## C28H28Br2Cd2N4O10 in P-1, (101) surface, ending in O over H, from the bulk band edges
HSE06 results
surface electron affinity: 2.8 eV

## LuTl2KF6 in I4/m
r2SCAN results
energy above hull: 37 meV/atom
cohesive energy: 4.56 eV/atom
density: 6.45 g/cm³
formation energy with spin-orbit coupling: -3.057 eV/atom

## bixbyite-type Tm2S3, geometry optimized with r2SCAN
r2SCAN with independent particles and HSE06's gap, where absorption reaches 1 per μm results
remark: 4f levels left out
calculated optical gap: 3.89 eV
experiment: Tm2S3 (cubic): band gap = 2.43 eV

## Ba3CoSb2O9 in P63/mmc
r2SCAN+U results
mean phonon frequency (Ba): 97 cm-1
mean phonon frequency (Co): 197 cm-1
mean phonon frequency (Sb): 243 cm-1
mean phonon frequency (O): 389 cm-1

## cubic RbI(110) on a rhombohedral RhF3(01-12) substrate
r2SCAN+rVV10 with HSE06 band edges results
valence offset (film less substrate): 0.970 eV
conduction offset (film less substrate): 2.37 eV

## MoHfN in P4/nmm
Eliashberg theory (on r2SCAN's linear response, with PBEsol's spin-orbit correction) results
Sommerfeld coefficient γ in r2SCAN, with any correction for spin-orbit coupling: 3.26 mJ/(mol K²)
superconducting temperature by anisotropic Eliashberg theory in r2SCAN, with any correction for spin-orbit coupling: 0.4 K
electron-phonon coupling λ: 0.37
superconducting temperature by isotropic Eliashberg theory: 0.2 K
London penetration depth without defects in r2SCAN, with any correction for spin-orbit coupling: 46 nm
coherence length without defects in r2SCAN, with any correction for spin-orbit coupling: 2538 nm

## InRu2La4 in P1
r2SCAN results
states at the Fermi level per eV per atom of its element (La 5d): 0.70
states at the Fermi level per eV per atom of its element (La 4f): 0.067
states at the Fermi level per eV per atom of its element (Ru 4d): 0.32
states at the Fermi level per eV per atom of its element (In 5s): 0.028
states at the Fermi level per eV per atom of its element (In 5p): 0.48

## CuNi2Sc2 in C2/c
r2SCAN results
plasma frequency: 3.03 eV
rms Fermi velocity: 3.02 ×10⁵ m/s
resistivity times mean free path: 17.8 ×10⁻¹⁶ Ω m²
lowest plasma frequency: 2.09 eV
highest plasma frequency: 3.96 eV
resistivity times mean free path along best axis: 11.4 ×10⁻¹⁶ Ω m²

## AlCr7VTa3 in P3m1, neutral chromium vacancy (Vac_Cr) (site 1 of 3), 36-atom supercell, referenced to the pure elements
PBEsol results
defect formation energy: 2.9 eV

## Ba3SiN3H in Cmce
r2SCAN results
r2SCAN gap without the coupling: 1.70 eV

## In4Pt13La6 in Im-3m
r2SCAN results
unscreened plasma energy of free electrons: 2.10 eV
lowest plasmon: 12.12 eV
plasmonic quality −ε1/ε2 at 633 nm: 0.06
sunlight absorbed by an opaque piece: 45 %
daylight through a 10 nm film: 28 %
mean interband ε2 from 800 to 2500 nm: 40

## TaFeO4 in Cmmm
r2SCAN+U results
electron density of states mass: 7.6 m_e
effective density of conduction states at 300 K: 5.2e+20 per cm³
distance to the next conduction band of its spin: 0.17 eV
hole mass: 3.0 m_e
hole density of states mass: 5.2 m_e
effective density of valence states at 300 K: 3e+20 per cm³

## Se-Ag glass (10 at.% Ag, balance Se)
r2SCAN+rVV10 results
remark: a learned potential made the glass
harmonic heat capacity (100 K): 0.229 J/(g K)
harmonic heat capacity (150 K): 0.264 J/(g K)
harmonic heat capacity (200 K): 0.280 J/(g K)
harmonic heat capacity (250 K): 0.288 J/(g K)
harmonic heat capacity (300 K): 0.293 J/(g K)
harmonic heat capacity (400 K): 0.298 J/(g K)

## Sr7SnB6O18 in R-3
r2SCAN results
vibrational free energy (50 K): 86 meV/atom
vibrational free energy (100 K): 84 meV/atom
vibrational free energy (200 K): 74 meV/atom
vibrational free energy (298 K): 57 meV/atom
vibrational free energy (600 K): -28 meV/atom
vibrational free energy (1000 K): -192 meV/atom

## PtPdFe in C2/c
r2SCAN results
electrons per atom (filled shells, Fe 3d): 6.4
band centre from the Fermi level (filled shells, Fe 3d): -3.64 eV
electrons per atom (filled shells, Pd 4d): 9.3
band centre from the Fermi level (filled shells, Pd 4d): -3.17 eV
electrons per atom (filled shells, Pt 5d): 9.1
band centre from the Fermi level (filled shells, Pt 5d): -3.45 eV

## ZnGaInO4 in P2/m, aluminum replacing gallium neighboring zinc on the gallium site (Al_Ga–Zn_Ga), atomically ordered alloy
HSE06 results
remark: shallow levels aren't counted
highest stable charge: 0 e
lowest stable charge: -1 e

## LaSeF in P-6m2
r2SCAN results
remark: signs depend on the cell's orientation
piezoelectric strain coefficient (d22): -10.4 pC/N

## Mo3WSe2S6 in P3m1
r2SCAN with spin–orbit coupling results
valence spin splitting: 0.00 meV
conduction spin splitting: 3 meV

## NiOF3 in C2/m, -0.8% uniaxial strain parallel to [010]
r2SCAN+rVV10 results
longest distance from F to its first shell of neighbours: 2.027 Å
mean transverse strain: 0.267 %

## CH7N7O4 in Pc, under 4 GPa
HSE06+D3(BJ) results
volume: 8 Å³ per atom
experiment: CH7N7O4 (Pc) at ambient pressure: volume = 9.59 Å³/atom (293 K, diffraction)

## (110)-oriented Ru3GeSi2 surface in P4/mmm, 8.3 Å thick film
HSE06 results
density of states within about 0.2 eV of the Fermi level: 0.255 states/eV per atom

## Ga6RhRuBa2 in Immm
r2SCAN results
states at the Fermi level: 0.42 per eV per atom

## Ir5Fe in Cm
MACE-MPA-0 (machine-learned potential) results
volume: 14 Å³ per atom

## NbLaRa2O6 in C2/m
r2SCAN results
calculated least direct gap with spin-orbit coupling: 3.57 eV

## PtCuMoTa in Pmmm
PBEsol results
lowest optical phonon at the zone centre (negative if imaginary): 112.2 cm⁻¹
electron-phonon coupling constant λ: 0.723
electrons' mean free path at 300 K: 3.687 nm

## Ge(100) covered by GeO2
r2SCAN with HSE06 band edges results
remark: a learned potential made the glass; this method missed its lab check
hole barrier: 3.08 eV
photoemission threshold: 1.71 eV
experiment: the interface of Ge with GeO2: valence band offset = 3.8 eV (Ge's edge is the higher)

## bixbyite In2O3 in Ia-3, gallium replacing indium neighboring hydrogen in an interstitial position (Ga_In–H_i)
HSE06 results
binding energy (positive if they attract) (Fermi level at the host's own trapped hole's level): 0.11 eV
binding energy (positive if they attract) (Fermi level at mid-gap): 0.24 eV
binding energy (positive if they attract) (Fermi level at the conduction band's bottom): 0.24 eV
binding energy (positive if they attract) (between neutral defects): 0.24 eV

## Sc2SnP in R-3m
r2SCAN results
volume: 22 Å³ per atom

## TmOF in P21/c
r2SCAN results
shear modulus: 65 GPa
Young's modulus: 169 GPa

## Sr2Ag3InSn4 in P-4m2
r2SCAN results
mean interband ε2 from 800 to 2500 nm: 20

## ordered Cd0.5Zn0.5Se in R3m
r2SCAN+rVV10 and r2SCAN results
remark: signs depend on the cell's orientation
piezoelectric stress coefficient (e15): -0.10 C/m²
piezoelectric stress coefficient (e22): -0.09 C/m²
piezoelectric stress coefficient (e31): -0.08 C/m²
piezoelectric stress coefficient (e33): 0.14 C/m²

## Hg2ZnO3 in P21/c
r2SCAN+rVV10 results
density: 10.19 g/cm³
energy above competing phases: 82 meV/atom
cohesive energy: 2.72 eV/atom